Computed values

LDA predicts that AgGaZn$_{5}$ (space group P4/mmm, No. 123) (remark: doubtful) has a mean density of states in a window of roughly ±0.2 eV centred on E$_{F}$ of 0.303 states/eV per atom.
rVV10 gives C$_{7}$H$_{8}$N$_{4}$Se (space group P2$_{1}$, No. 4) an effective mass of electrons of 5.60 m_0.
r2SCAN gives Ba$_{4}$Bi$_{3}$MnO$_{12}$ (space group Im$\bar{3}$m, No. 229) a V$_{zz}$(Ba) of -6.36 ×10²¹ V/m², an EFG asymmetry parameter η at the Ba site of 0.00, a Ba quadrupolar coupling magnitude of 36.3 MHz, a highest zero-field quadrupole resonance frequency of the Ba nuclei of 18.2 MHz, a V$_{zz}$(Bi) of 12.1 ×10²¹ V/m² and an EFG asymmetry parameter η at the Bi site of 0.00.
r2SCAN gives tetragonal U2RuGa8 intermetallic (space group P4/mmm, No. 123) (+2.4% strain along [001], no Poisson relaxation) (remark: not the ground state; doubtful) a largest local spin magnetic moment μ$_{spin}$ of 2.329 Bohr magnetons, an E$_{strain}$ of 5.126 meV atom⁻¹ and a uniaxial stress (tension positive) of 3.871 GPa.
LAK predicts that Sn2TaSe4Te2 (space group P3m1) (remark: doubtful: it includes the strain energy of another functional's geometry) has an E$_{f}$ of -0.11 eV atom⁻¹.
r²SCAN+rVV10 predicts that Nb2PtSe2S4 (space group C2/m) has a G-modulus of 25.1 GPa, a Young's modulus of elasticity of 63.3 GPa, a transverse contraction ratio of 0.26, a density of 5.97 g cm⁻³, a bulk modulus (K) of 33.0 GPa and a universal anisotropic index of 4.2.
r²SCAN+rVV10 predicts that Br$_{6}$Cs$_{2}$EuLi (space group Fm$\bar{3}$m, No. 225) has a minimum lithium–bromine bond distance d$_{min}$ of 2.69 Å, a minimum europium–bromine bond distance d$_{min}$ of 2.83 Å and a minimum cesium–bromine bond distance d$_{min}$ of 3.90 Å.
r²SCAN+rVV10 and r²SCAN predicts that Cd4Te3Se (space group Pmm2) has a single-crystal elastic constant C44 of 19.6 GPa, a single-crystal elastic constant C55 of 19.6 GPa and a single-crystal elastic constant C66 of 8.1 GPa.
HSE06 predicts that Ag substituting for Mg (next to 2 Al, 2 In and 8 Mg) in Mg6InAl (space group P4/mmm) (16.7% Ag) has a mean density of states in a window of roughly ±0.4 eV centred on E$_{F}$ of 0.345 states/eV per atom.
r2SCAN gives LaPdSi$_{2}$ (space group Cmcm, No. 63) a G-modulus of 54.9 GPa, a Young's modulus of elasticity of 141 GPa, a transverse contraction ratio of 0.29, a density of 6.35 g cm⁻³, a bulk modulus (K) of 110 GPa and a universal anisotropic index of 0.16.
r²SCAN+rVV10 predicts that YbBr3 (space group R-3) has a mean atoms-in-molecules (AIM) charge on Yb of 1.93 e and a mean atoms-in-molecules (AIM) charge on Br of -0.64 e.
r2SCAN predicts that CaFe$_{2}$P$_{2}$ (space group I4/mmm, No. 139) has a N_3d(E$_{F}$) of Ca in states/(eV·Ca atom) of 0.040, a N_3d(E$_{F}$) of Fe in states/(eV·Fe atom) of 0.20 and a N_3p(E$_{F}$) of P in states/(eV·P atom) of 0.036.
r²SCAN+rVV10 predicts that B-terminated Ta$_{2}$B(001) (CuAl2 structure) covered by Ag(001) has a work of separation of 2.80 J m-2, an adhesion work (no more than twice the surface energy of the metal) of 2.59 J m-2, a contact angle (CA) of 0 deg and an interfacial spacing d of 1.77 Å.
r2SCAN gives GePb$_{3}$Sn$_{4}$ (space group Pmm2, No. 25) a density of 6.734 g cm⁻³, a mean nearest-neighbour distance of 2.828 Å, a length of lattice vector a of 4.648 Å, a lattice parameter b of 4.656 Å, a unit-cell parameter c of 13.32 Å and a mean bond length between the Pb site and its 4 nearest neighbours of 2.923 Å.
r2SCAN gives the (110) surface of B1 holmium monoselenide (top layer HoSe, then HoSe) a surface formation energy of 0.97 J m-2.
optB88-vdW gives wurtzite LiBr (space group P63mc) (at 4.5 GPa) an average volume per atom of 21.8 Å3/atom. Measurements on LiBr (Fm-3m) at ambient pressure find a volume of 20.81 Å³/atom (diffraction).
HSE06 predicts that LaO$_{2}$ (space group C2/m, No. 12) has a lowest ω$_{opt}$(Γ) (< 0 if imaginary) of 102.4 cm-1.
r²SCAN+rVV10 predicts that GeLuRbS$_{3}$ (space group P2$_{1}$/m, No. 11) has an effective mass of electrons of 0.51 m_0.
r²SCAN with HSE06 band edges gives a $\mathrm{S_{O}}$ center in Ta$_{2}$O$_{5}$ (tantalum pentoxide) (space group Cm, No. 8) (site 2a at 0.59 0 0.37) (remark: further charges may be stable) a zero-phonon line for hole capture in charge state +3 of 2.47 eV.
LDA predicts that InNiPdSc (space group F$\bar{4}$3m, No. 216) has an average volume per atom of 15.5 Å3/atom.
r²SCAN+rVV10 with HSE06 band edges gives I vacancy in α-TiNI (space group Pmmn) a transition level ε(0/+) measured from the VBM of 0.54 eV and a donor ionization energy (0/+) of 0.01 eV.
HSE06 predicts that the $\mathrm{Na_{Zn}}$-$\mathrm{Li_{i}}$ associate in ZnO (zinc oxide) (remark: a level of Na_Zn may be missing) has a binding energy ($\mathrm{Na_{Zn}}$′ + $\mathrm{Li_{i}}^{•}$ → ($\mathrm{Na_{Zn}}$–$\mathrm{Li_{i}}$)$^{×}$, positive means attraction) of 0.66 eV.
r²SCAN+rVV10 predicts that BrF$_{4}$Ge$_{2}$ (space group C2, No. 5) has an effective mass of holes in the b direction of 1.8 m_0, an effective mass of holes in the a direction of 6.0 m_0 and an out-of-plane hole effective mass (⊥ ab) of 18 m_0.
r²SCAN+rVV10 predicts that C$_{24}$H$_{23}$BrO$_{3}$ (space group P1, No. 1) has a hull distance of 169 meV atom⁻¹, a cohesive energy per atom of 5.02 eV atom⁻¹ and a density of 1.50 g cm⁻³.
r²SCAN+rVV10 shifted to the HSE06 gap predicts that Br$_{6}$GaNa$_{2}$Tl$_{3}$ (space group C2/m, No. 12) has a refractive index at 589 nm in a direction 32° from the a axis of 2.22, an index of refraction along b at a wavelength of 589 nm of 2.23 and an index of refraction at 589 nm for light polarized 16° from the c-axis of 2.27.
PET-OMat-S+D3(BJ) (machine-learned potential) gives a $\mathrm{P_{In}}$ center in 3R-silver indium oxide (1 in 7) a substitutional energy of 1.06 eV.
LDA predicts that Zr8FeNiCo2 (space group P422) (1 + 1 superlattice) (remark: doubtful: it includes the strain energy of another functional's geometry) has an E$_{f}$ of -0.25 eV atom⁻¹.
GW (G0W0@PBE) predicts that AgC$_{2}$N$_{3}$ (silver dicyanamide) (space group Pnma, No. 62) (-3% uniaxial strain along [001], other dimensions held) has a calculated bandgap of 5.45 eV.
r²SCAN+U+rVV10 gives VO(HPO4)·2H2O (space group P21/c) an E$_{f}$ of -1.75 eV atom⁻¹.
r²SCAN+rVV10 predicts that Fe$_{2}$Pd$_{7}$Pt$_{3}$ (space group C2/m, No. 12) has an E$_{f}$ of -0.16 eV atom⁻¹.
r²SCAN+rVV10 with HSE06 band edges gives a $\mathrm{N_{Se}}$ center in ordered SrSe$_{0.25}$S$_{0.75}$ (space group C2/m, No. 12) (in the growth that favours it most) a formation energy E$_{f}$ of the defect with charge +1 for a Fermi level at the top of the valence band of 0.89 eV, a formation energy E$_{f}$ of the defect with charge 0 for a Fermi level at the top of the valence band of 1.49 eV and a formation energy E$_{f}$ of the defect with charge -1 for a Fermi level at the top of the valence band of 3.09 eV.
r²SCAN+U predicts that Ag$_{3}$MnO$_{4}$ (space group C2/c, No. 15) has an electron effective mass along a direction 7° from the reciprocal axis c* of 1.4 m_0, a m$_{e}$* along b of 1.9 m_0 and a m$_{e}$* at 7° from a of 2.5 m_0.